Calculated properties

BeCO<sub>3</sub> (#91)
functional: DD-RSH-CAM
calculated band gap: 11.39 eV

VPO<sub>4</sub>F (#15)
functional: r²SCAN+U
calculated band gap: 1.26 eV

Cs<sub>2</sub>(ClO<sub>4</sub>)<sub>2</sub>·H<sub>2</sub>O (#1)
functional: HSE06
calculated band gap: 7.62 eV

rocksalt NaF
functional: LDA
calculated band gap: 5.98 eV
lab value: band gap 11.0 eV

Ti<sub>2</sub>CSi (#166), at p = 2 GPa
functional: r2SCAN
calculated band gap: 0.00 eV

Pd<sub>3</sub>P<sub>2</sub>S<sub>8</sub> (#164)
functional: DD-r²SCANH with spin-orbit coupling
calculated band gap: 2.73 eV
lab value: optical gap 2.2 eV (approximate value)

ReMo<sub>3</sub>S<sub>8</sub> (#25), +0.8% isotropic strain within the (010) plane
functional: GFN1-xTB (tight binding)
remark: doubtful: it relaxed to a cell whose proportions differ from the given one's by over 8%
calculated band gap: 0.00 eV

rhombohedral BiI<sub>3</sub>
functional: an optimally tuned hybrid with spin-orbit coupling
calculated band gap: 2.24 eV
lab value: band gap 1.73 eV (trigonal layered, bulk)

ordered Ga<sub>0.5</sub>Al<sub>0.5</sub>Sb (#115), at p = 4 GPa
functional: PBEsol
calculated band gap: 0.54 eV

LiBO2 (Cmc21)
functional: r²SCANh
calculated band gap: 6.74 eV
lab value: LiBO2 (P21/c): optical gap 7.56 eV (vacuum-UV transmission cutoff)

ordered AcBr<sub>2.5</sub>Cl<sub>0.5</sub> (#38)
functional: DD-r²SCANH with spin-orbit coupling
calculated band gap: 5.51 eV

wulfenite (MoPbO<sub>4</sub>)
functional: PBEsol
calculated band gap: 2.53 eV

Bi<sub>2</sub>Ca<sub>2</sub>Sr (#164)
functional: PBEsol
calculated band gap: 0.89 eV

NiPdGe<sub>2</sub> (#31), applied [100]–[001] shear of +5.4%
functional: PBE
calculated band gap: 0.00 eV

Lu3BC3 (P4/mmm)
functional: r²SCAN+rVV10
calculated band gap: 0.00 eV

BaSn<sub>4</sub>O<sub>8</sub>B<sub>2</sub> (#2)
functional: r2SCAN
calculated band gap: 2.32 eV

MoSi2-type Al<sub>2</sub>Os, +1% isotropic strain within the (110) plane
functional: PBEsol
calculated band gap: 0.23 eV

PbPdMg<sub>2</sub>Pr (#139)
functional: r2SCAN
remark: 4f levels left out
calculated band gap: 0.00 eV

SiClF<sub>2</sub> (#14)
functional: HSE06
calculated band gap: 2.90 eV

ZrPtGe (F-43m), -1% biaxial strain in the (111) plane
functional: PBE0@PBE
calculated band gap: 2.04 eV

Zr<sub>3</sub>GeO<sub>8</sub> (#121)
functional: PBEsol
calculated band gap: 4.05 eV

sphalerite ZnSe
functional: G0W0 with spin-orbit coupling
calculated band gap: 2.65 eV
lab value: band gap 2.6 eV (cubic)

ordered K<sub>0.75</sub>Li<sub>0.25</sub> (#225)
functional: WC
calculated band gap: 0.00 eV

Ga<sub>2</sub>S<sub>3</sub> (#167), cell parameters taken from In<sub>2</sub>S<sub>3</sub>
functional: PBEsol
calculated band gap: 0.00 eV
lab value: unstrained Ga2S3 (monoclinic, Cc): band gap 3.05 eV (single crystal, 300 K, thermoreflectance)

InSnAsO6 (P312)
functional: HSE06
calculated band gap: 3.17 eV

Bi<sub>4</sub>Au<sub>3</sub>Pr<sub>3</sub> (#220)
functional: PBE
remark: 4f levels left out
calculated band gap: 0.34 eV

Mg<sub>2</sub>AuNi (#123)
functional: LDA
calculated band gap: 0.00 eV

NaNb3Se6 (P-62m)
functional: r²SCAN+rVV10
calculated band gap: 0.00 eV

CoSCl (#186)
functional: r²SCAN+rVV10
calculated band gap: 1.33 eV

AlIn<sub>2</sub>PAs<sub>2</sub> (#119)
functional: PBEsol
calculated band gap: 0.60 eV

zincblende CdTe, at p = 4 GPa
functional: PBEsol
calculated band gap: 0.89 eV
lab value: CdTe (F-43m) at ambient pressure: band gap 1.45 eV (bulk)

NaS<sub>4</sub>I (#141)
functional: HSEsol
calculated band gap: 0.00 eV